Simulation summary

## BaPbSi<sub>2</sub>O<sub>6</sub> (P2<sub>1</sub>)
r2SCAN+rVV10 results
volume: 15.4 Å³ per atom
expt.: BaPbSi2O6 (Cmcm): volume 15.51 Å³/atom (296 K, diffraction)

## Ba<sub>6</sub>Nb<sub>2</sub>O<sub>11</sub> (P1)
r²SCAN results
remark: signs depend on the cell's orientation
Pockels coefficient (r22): 1.10 pm/V
Pockels coefficient (r21): 0.64 pm/V
Pockels coefficient (r32): -0.55 pm/V
Pockels coefficient (r52): 0.48 pm/V
Pockels coefficient (r61): 0.45 pm/V
Pockels coefficient (r13): 0.40 pm/V

## InGaSTe<sub>2</sub> (Cc), ε<sub>biax</sub> = -1.5% in the (001) plane
r²SCAN results
static dielectric constant: 11.6

## Ba2GaTaO6 (Fm-3m), electrons
HSE06+SOC results
Seebeck coefficient at 600 K (doping 1e+18 per cm³): -739 μV/K
Seebeck coefficient at 600 K (doping 1e+19 per cm³): -541 μV/K
Seebeck coefficient at 600 K (doping 1e+20 per cm³): -346 μV/K
Seebeck coefficient at 600 K (doping 1e+21 per cm³): -171 μV/K

## EuGeS3 (P-1)
r2SCAN+rVV10 results
bulk over shear modulus: 1.75
longitudinal sound speed: 3.76 km/s
transverse sound speed: 2.14 km/s
mean sound speed: 2.38 km/s
Debye temperature: 244 K
minimum lattice thermal conductivity: 0.53 W/(m K)

## CaPS<sub>3</sub> (R-3)
r2SCAN+D3(BJ) results
formation energy: -1.27 eV per atom

## Ba<sub>4</sub>BiO<sub>6</sub> (R-3c)
r²SCAN results
shear modulus: 33.9 GPa
Young's modulus: 88.6 GPa
Poisson ratio: 0.31
density: 6.75 g/cm³
hydrostatic bulk modulus: 76.0 GPa
universal anisotropy index: 0.38

## MgScCu4 (F-43m), +2% uniaxial strain along [111]
r²SCAN results
density of states within about 0.2 eV of the Fermi level: 0.495 states/eV per atom
energy relative to the unstrained cell: 3.208 meV/atom
uniaxial stress, positive in tension: 3.449 GPa

## MnCr<sub>2</sub>Te<sub>6</sub> (C2/m)
HSE06 results
computed band gap: 0.00 eV

## Na<sub>2</sub>PdSe<sub>2</sub>(011) surface (Cmc2<sub>1</sub>)
r²SCAN results
remark: may be polar
surface energy: 0.46 J/m²

## Ba<sub>5</sub>RhSb<sub>2</sub> (Pbam)
r2SCAN+rVV10 results
volume: 38.4 Å³ per atom

## HfSnSi2O7 (C2), electrons
r2SCAN+SOC results
Seebeck coefficient at 600 K (doping 1e+18 per cm³): -632 μV/K
Seebeck coefficient at 600 K (doping 1e+19 per cm³): -435 μV/K
Seebeck coefficient at 600 K (doping 1e+20 per cm³): -242 μV/K
Seebeck coefficient at 600 K (doping 1e+21 per cm³): -87 μV/K

## Sr<sub>2</sub>YBiO<sub>6</sub> (C2/m)
r²SCAN results
electrons per atom (filled shells, Y 4d): 1.3
band centre from the valence band top (filled shells, Y 4d): -2.00 eV
electrons per atom (filled shells, Bi 6s): 1.0
band centre from the valence band top (filled shells, Bi 6s): -8.05 eV
electrons per atom (filled shells, Bi 6p): 1.1
band centre from the valence band top (filled shells, Bi 6p): -3.48 eV

## Y<sub>2</sub>PtAl<sub>6</sub>Ge<sub>4</sub> (R-3m)
r²SCAN results
mean Bader charge (Y): 1.68 e
mean Bader charge (Pt): -4.54 e
mean Bader charge (Al): 1.86 e
mean Bader charge (Ge): -2.49 e

## MgTi3N4 (Cmmm), neutral N vacancy, site 4i at 0 0.25 0, N-rich
r²SCAN results
unrelaxed formation energy: 3.66 eV
change of net moment: 0.0 μB

## B2 iron monoaluminide, +2% [110] uniaxial strain
MS0 results
remark: doubtful: the cells may be in different spin or electronic states, so their differences needn't come from the stated change
volume: 11.7 Å³ per atom
expt.: unstrained FeAl (Pm-3m): volume 12.32 Å³/atom (diffraction)